Simulation summary

lanthanum iridium copper germanide (LaIrCuGe2) (No. 119)
functional: DFT-r2SCAN
interband imaginary permittivity ε″ at 0.5 eV: 56
interband imaginary permittivity ε″ at 0.75 eV: 39
interband imaginary permittivity ε″ at 1 eV: 32
interband imaginary permittivity ε″ at 1.25 eV: 19
interband imaginary permittivity ε″ at 1.5 eV: 11
interband imaginary permittivity ε″ at 2 eV: 13

chalcopyrite ZnSnP2
functional: DFT-r2SCAN
volume: 22.6 Å³/atom

C3H8Cl5N2NaO2Os (No. 2)
functional: r2SCAN+rVV10
energy above hull (E_hull): 174 meV atom⁻¹
cohesive energy (E_coh): 4.02 eV per atom
theoretical density: 2.84 g/cm3
SOC-corrected formation energy: -0.685 eV per atom

RbLi2(NH2)3 (No. 63)
functional: r2SCAN+rVV10
magnitude of the Li quadrupole coupling constant: 0.214 MHz
highest zero-field quadrupole resonance frequency of the Li nuclei: 0.110 MHz

calcium niobium oxide (CaNbO3) (No. 167)
functional: DFT-r2SCAN
magnetic moment on the niobium atom: 0.08 Bohr magnetons

tantalum tin boride (Ta2SnB) (No. 194)
functional: DFT-r2SCAN
main component V_zz of the EFG tensor at Ta: 8.76 ×10²¹ V/m²
Ta-site field-gradient asymmetry parameter: 0.00
magnitude of the Ta quadrupole coupling constant: 671 MHz
highest zero-field quadrupole resonance frequency of the Ta nuclei: 144 MHz
main component V_zz of the EFG tensor at Sn: -24.3 ×10²¹ V/m²
Sn-site field-gradient asymmetry parameter: 0.00

YOs2GeAs (No. 107)
functional: DFT-HSE06
volume: 17.5 Å³/atom

antiperovskite Mn3ZnN
functional: r2SCAN+rVV10
theoretical density: 6.65 g/cm3
energy above the convex hull of competing phases: -19 meV atom⁻¹
cohesive energy (E_coh): 3.76 eV per atom
N(E_F): 0.54 per eV per atom

NbO2F (R-3m)
functional: DFT-r2SCAN
theoretical direct band gap: 3.20 eV
experiment: NbO2F (alloy, Pm-3m): band gap = 3.2 eV

K3NO4(0 1 1) slab (No. 62)
functional: DFT-r2SCAN
surface ionization potential (IP): 3.07 eV

LaIn(AsO4)2 (No. 82)
functional: r2SCAN + SOC
hole-band spin splitting: 0.00 meV
spin-orbit-induced spin splitting in the conduction band: 0.00 meV

Ba2MgGa2P4 (C2/m), P vacancy, site 4i at 0.48 0 0.23, in the growth that favours it most
functional: r2SCAN with HSE06 band edges
remark: further charges may be stable
energy of formation for net charge +3 with the electron chemical potential at the VBM: -0.78 eV
energy of formation for net charge +1 with the electron chemical potential at the VBM: -0.14 eV